First-principles data

Calculations on interstitial H (H_{i}) in InSbSe (Pm, no. 6) (in the growth limit that most favours this defect) with r²SCAN+rVV10 with HSE06 band edges yield a formation energy at the VBM for charge state +1 of 0.94 eV, a formation energy at the VBM for charge state 0 of 1.89 eV and a formation energy at the VBM for charge state -1 of 2.41 eV. Calculations on YAgO2 (P63/mmc) with MACE-MPA-0 (machine-learned potential) yield an atomic volume of 17.2 Å³/atom. With r²SCAN with HSE06 band edges, we obtain for F on S's site in defect chalcopyrite ZnGa2S4 (I-4) (in the growth that favours it most) a midgap formation energy of 1.10 eV. Calculations on a self-trapped hole in Zn2TaN3 (Cmc21) with DFT-r2SCAN (remark: no self-trapped carrier was found) yield a polaron self-trapping energy of 0.00 eV. With r²SCAN+rVV10 shifted to the HSE06 gap, we obtain for cesium telluride (Cs2Te5) (Cmcm, no. 63) a calculated absorption edge offset above Eg of 0.44 eV, an optical absorption edge at 10 μm⁻¹ (direct transitions only) of 1.52 eV and a theoretical maximum power conversion efficiency of a 0.5 μm thick solar cell from direct absorption of 21.4 %. Calculations on a Ca-on-W antisite (Ca_{W}) in scheelite calcium wolframate with r²SCAN with HSE06 band edges (remark: further charges may be stable) yield a (+4/+2) transition level above the valence band of 0.93 eV, a (+4/+2) transition level below the conduction band of 4.75 eV, a (+2/+1) double donor level above the valence band of 1.05 eV, a (+2/+1) double donor level below the conduction band of 4.63 eV, a (+1/0) donor level above the valence band of 1.72 eV and a donor ionization energy (+1/0) of 3.97 eV. With r²SCAN shifted to the HSE06 gap, we obtain for magnesium titanium oxide (Mg3Ti2O7) (Cmc21, no. 36) an optical absorption edge at 1 μm⁻¹ (direct transitions only) of 4.70 eV, a calculated absorption edge offset above Eg of 0.15 eV, an optical absorption edge at 10 μm⁻¹ (direct transitions only) of 4.86 eV, an α at 589 nm (direct transitions only) of 0.00 per μm and a theoretical maximum power conversion efficiency of a 0.5 μm thick solar cell from direct absorption of 0.0 %. With DFT-HSE06, we obtain for Hf3Ni2Si3Ge (Cm, no. 8) a N(E) within ~0.2 eV of EF of 0.237 states/eV per atom. With DFT-r2SCAN, we obtain for the Sc-Hf-Ga compound ScHf3Ga12 (P4mm, no. 99) a CIELAB lightness L* of 83, an a* coordinate in CIELAB color space of 0.00, a b* (CIELAB color) of 0.00 and a colour coordinate C* (CIELAB) of 0.00. With the study of a defect (r²SCAN, against HSE06's band edges, with one trapped carrier's self-interaction removed), we obtain for Zn vacancy in CdZn2S3 (Cc) a defect formation enthalpy at mid-gap EF under the growth conditions most favourable to the defect of 1.62 eV. With WC, we obtain for the La-Au-Zn compound LaAu2Zn2 (I4/mmm, no. 139) an enthalpy of formation of -0.56 eV per atom. With DFT-HSE06, we obtain for potassium sodium hydride (KNa4H5) (C2/m, no. 12) a calculated direct band gap of 4.52 eV and a calculated energy gap including spin-orbit interaction of 4.50 eV. With r²SCAN+U, we obtain for SrLaFeSnO6 (Pc, no. 7) (at 300 kelvin) a lattice contribution to the thermal conductivity parallel to a of 4.3 W m⁻¹ K⁻¹, a lattice thermal conductivity along the b axis of 3.8 W m⁻¹ K⁻¹ and a κL,c of 4.3 W m⁻¹ K⁻¹. Calculations on Fr4Rb3F8 (C2/m) with DFT-r2SCAN yield an orbital-resolved DOS at EF for F 2p (eV⁻¹ per F atom) of 0.99. Calculations on orthorhombic ScAlN2 (110) [wurtzite (10-10)] grown on cubic SiC2N4 (110) with r²SCAN+rVV10 with HSE06 band edges yield a VBO (ScAlN2 relative to SiC2N4) of 0.94 eV and a CBO (ScAlN2 relative to SiC2N4) of -0.41 eV. With DFT-HSE06, we obtain for O vacancy in CaGeO3 wollastonite (P-1) (site 2i at 0.26 0.32 0.27) (remark: further charges may be stable) a (+2/0) transition level above the valence band of 1.56 eV and a (+2/0) transition level below the conduction band of 3.93 eV. Calculations on the (1 0 -1) face of molybdenum manganese phosphide (MoMn2P12) (C2/c, no. 15) (top layer P, then 3 P) with DFT-r2SCAN yield an isotropic surface stress f (tensile positive) of 0.8 N/m. With r²SCAN+rVV10, we obtain for C16H14Cl2Mo2N6O5 (P-1) an atomic volume of 11.6 Å³/atom. Experimentally, it has a volume of 11.96 Å³/atom (180 K, diffraction). With r²SCAN+DMFT at 600 K with a fixed double counting, paramagnetic, we obtain for titanium manganese gallium silicide (Ti6Mn9Ga2Si) (P-3m1, no. 164) (double counting: fixed, bands: r2scan, kelvin: 600) a PM-state E_gap (DMFT) of 0.0 eV. Calculations on Ga2Te5 (digallium pentatelluride) (I4/m, no. 87) (ε_[100] = +2%, uniaxial) with DFT-HSE06 (remark: doubtful) yield a hole eff. mass (directional harmonic avg.) of 0.415 m₀. Calculations on HfTi3C2 (P-3m1) with DFT-r2SCAN yield a shear modulus G of 51 GPa and a modulus of elasticity in tension of 137 GPa. With DFT-r2SCAN, we obtain for LuMoO4Cl (P-1) a Lu a-axis RMS displacement at 298 K of 0.079 Å, a √⟨u_b²⟩ of Lu at 298 K of 0.080 Å, a √⟨u_c²⟩ of Lu at 298 K of 0.088 Å, a Mo a-axis RMS displacement at 298 K of 0.082 Å, a √⟨u_b²⟩ of Mo at 298 K of 0.073 Å and a √⟨u_c²⟩ of Mo at 298 K of 0.083 Å. Calculations on metascolecite (CaAl2Si3O10·2H2O) with DFT-r2SCAN yield a Vzz(Ca) of 2.56 ×10²¹ V/m², an asymmetry parameter of the electric field gradient at Ca of 0.12, an unsigned quadrupole coupling constant (QCC) of Ca of 2.53 MHz and a highest-frequency Ca NQR line of 0.541 MHz. Calculations on a defect pair of an O vacancy and Al-site C (V_{O}–C_{Al}) in α-aluminum(III) oxide (R-3c, no. 167) with DFT-HSE06 (remark: C_Al–v_O(-4) can rearrange into a lower defect; C_Al–v_O(-4) may not be converged; C_Al–v_O can rearrange into a lower defect; the host may rearrange around C_Al–v_O(-4)) yield a metastable (−3/−4) transition level above the valence band of 6.77 eV and a metastable (−3/−4) transition level below the conduction band of 1.33 eV.